DFT (r2SCAN) gives tetragonal CuAuAl2Se4 in I-42m a ΔH_f of -0.64 eV/atom.
HISS predicts that a (010)-oriented orthorhombic BaYNO surface in Pca21 (8.4 Å thick) has a calculated VBM–CBM gap of 2.06 eV.
AM05+U gives Cs2NiF5 in P4/mmm a magnetic moment per atom of 0.00 μB/atom.
DFT (PBEsol) gives tetragonal BaSr2Ti3O9 in P4/mmm (+3% biaxial strain parallel to (100), zero out-of-plane strain) an average distance from each atom to its closest neighbor of 2.149 Å, a minimum distance from Ba to its nearest neighbors of 2.815 Å and a longest center-to-vertex distance in the Ba coordination polyhedron of 2.903 Å.
DFT (r2SCAN) gives tetragonal Y2Zr2O5Se2 in I4/mmm an average longitudinal optical (LO) phonon energy of 59 meV.
hybrid DFT (HSE06) gives orthorhombic ZrSnO4 in Cmmm a magnetic moment per atom of 0.00 μB/atom.
In the lab, MgV2O4 (Fd-3m) shows an ordered moment of 0.47 μB (for V, the component along c, at a low temperature, by neutron diffraction, on a single crystal). rev-vdW-DF2+U predicts that magnesiocoulsonite (MgV2O4) (-1.6% [001] uniaxial strain) (remark: not the ground state) has a N(E) within ~0.4 eV of E_F of 0.438 states/eV per atom, a spin polarization around the Fermi energy of 100 % and a largest atomic spin magnetic moment of 1.894 μ_B.
r2SCAN + spin-orbit coupling gives holes in orthorhombic MoO3 in Cmcm (remark: The undoped crystal's own electrons and holes change the coefficient by 10 μV/K or more up to 10¹⁸ per cm³ at 300 K, up to 10²⁰ at 600 K and up to 10²⁰ at 900 K, and the second set's often at heavier doping and lower temperature too. Those values, of which some even have their sign reversed, hang on the gap, and on giving electrons and holes the same relaxation time. r2SCAN usually makes a gap too narrow. HSE06 gives these bands a gap of 1.10 eV) a (PF/τ)_max (300 K) of 17 ×10¹⁰ W/(m K² s), a (PF/τ)_max (600 K) of 34 ×10¹⁰ W/(m K² s) and a (PF/τ)_max (900 K) of 48 ×10¹⁰ W/(m K² s).